{"formula": "AgRu3O12", "sg": "R3c", "xc": "hybrid DFT (HSE06)", "size of the largest magnetic moment inside any ruthenium atomic sphere [μB]": 0.15}
{"formula": "trigonal Sr3MnSn2O9 (strontium manganese tin oxide)", "sg": "#164", "xc": "hybrid DFT (HSE06)", "size of the largest magnetic moment inside any manganese atomic sphere [μB]": 2.62}
{"formula": "monoclinic CuSeO3", "sg": "#12", "expt.": "CuSeO3 (monoclinic, P21/c): ordered moment 0.73 μB (for Cu, 1.5 K, neutron diffraction)", "xc": "hybrid DFT (HSE06)", "size of the largest magnetic moment inside any copper atomic sphere [μB]": 0.73}
{"formula": "rhombohedral BaIrF6 (barium iridium fluoride)", "sg": "#148", "xc": "hybrid DFT (HSE06)", "size of the largest magnetic moment inside any iridium atomic sphere [μB]": 0.55}
{"formula": "Sr2RuN2", "sg": "C2/m", "xc": "hybrid DFT (HSE06)", "size of the largest magnetic moment inside any ruthenium atomic sphere [μB]": 0.85, "size of the largest magnetic moment inside any nitrogen atomic sphere [μB]": 0.21}
{"formula": "rhombohedral In2GaCrBr6 (indium gallium chromium bromide)", "sg": "#148", "xc": "hybrid DFT (HSE06)", "size of the largest magnetic moment inside any chromium atomic sphere [μB]": 3.01}
{"formula": "triclinic HgUBr6 (mercury uranium bromide)", "sg": "#2", "xc": "hybrid DFT (HSE06)", "size of the largest magnetic moment inside any uranium atomic sphere [μB]": 1.94}
{"formula": "monoclinic CuCd3Br8 (copper cadmium bromide)", "sg": "#12", "xc": "hybrid DFT (HSE06)", "size of the largest magnetic moment inside any copper atomic sphere [μB]": 0.58}
{"formula": "triclinic AgMnBr5 (silver manganese bromide)", "sg": "#1", "xc": "hybrid DFT (HSE06)", "size of the largest magnetic moment inside any manganese atomic sphere [μB]": 3.92, "size of the largest magnetic moment inside any silver atomic sphere [μB]": 0.29, "size of the largest magnetic moment inside any bromine atomic sphere [μB]": 0.23}
{"formula": "orthorhombic Ca3AgO4 (calcium silver oxide)", "sg": "#65", "xc": "hybrid DFT (HSE06)", "size of the largest magnetic moment inside any silver atomic sphere [μB]": 0.42, "size of the largest magnetic moment inside any oxygen atomic sphere [μB]": 0.17}
{"formula": "Cs2LiTiF6", "sg": "C2/m", "xc": "hybrid DFT (HSE06)", "size of the largest magnetic moment inside any titanium atomic sphere [μB]": 0.71}
{"formula": "monoclinic MnICl", "sg": "#14", "xc": "hybrid DFT (HSE06)", "size of the largest magnetic moment inside any manganese atomic sphere [μB]": 4.50}